First-principles data

TiSrO3 [Imma]; rigid-ion Morse (force field) (remark: doubtful); volume 12.1 Å³ per atom [measured: TiSrO3 (Pm-3m): volume 11.91 Å³/atom (diffraction)]
ordered Sn0.25Ge0.625Si0.125 [P3m1]; r²SCAN-L; volume 25.7 Å³ per atom
Cd2RbCsP2 [P4mm]; r²SCAN+D4+SOC; volume 28.5 Å³ per atom
ZrTiNbPd [Cmm2]; optPBE-vdW; volume 18.1 Å³ per atom
Mg7Si4O16H2 [C2]; MS2; volume 9.3 Å³ per atom [measured: Mg7Si4O16H2 (Pmma): volume 9.28 Å³/atom (diffraction)]
C12H8AgN2O4 [P21/c]; r²SCAN+rVV10; volume 9.9 Å³ per atom
Cu2MgGeTe4 [I-42m]; r²SCAN; volume 28.5 Å³ per atom
Ga2AlNP2 [Imm2], at 2 GPa; AM05; volume 16.6 Å³ per atom
NiPtGe2 [Pm], biaxial ε∥ = -1.2%, (100) plane; r²SCAN; volume 14.8 Å³ per atom
IrCdRbBr6 [P312]; HSE; volume 35.4 Å³ per atom
CmMoO4Cl [Pc]; r²SCAN; volume 15.4 Å³ per atom
IrSb2O5 [Pc]; r²SCAN+rVV10; volume 12.4 Å³ per atom
LaO4N [Pcca]; r²SCAN+rVV10; volume 12.7 Å³ per atom
NaBaGaSe3 [Pnma]; r²SCAN+rVV10; volume 27.9 Å³ per atom [measured: volume 28.08 Å³/atom (296 K, diffraction)]
Ni(NO3)2·4H2O [P-1]; r²SCAN+U+rVV10; volume 8.5 Å³ per atom
AuLi3 [Fm-3m]; MACE-MPA-0 (machine-learned potential); volume 15.6 Å³ per atom [measured: volume 15.64 Å³/atom (diffraction)]
NbScO4 [I41/a]; r²SCAN; volume 10.9 Å³ per atom
HgCo2Gd2 [Cmmm]; r²SCAN; volume 21.0 Å³ per atom
C15H10O2 [P-1]; r²SCAN+D3(BJ); volume 9.2 Å³ per atom [measured: volume 9.78 Å³/atom (296 K, diffraction)]
C4H8CuN2O4 [P21/c], at 4 GPa; r²SCAN+D3(BJ); volume 7.1 Å³ per atom [measured: C4H8CuN2O4 (P21/c) at ambient pressure: volume 8.43 Å³/atom (298 K, diffraction)]
2H-SiC [P63mc], biaxial ε∥ = +2.4%, (11-20) plane; r²SCAN-L; volume 10.8 Å³ per atom [measured: unstrained SiC (P63mc): volume 10.34 Å³/atom (diffraction)]
C2H2Cl4 [P21/c]; DFT-LDA; volume 15.3 Å³ per atom [measured: volume 18.25 Å³/atom (150 K, diffraction)]
Sn3In4AuBa2 [P-4m2]; r²SCAN; volume 30.3 Å³ per atom
MnFe2Pb3 [Cmmm]; HSE; volume 22.3 Å³ per atom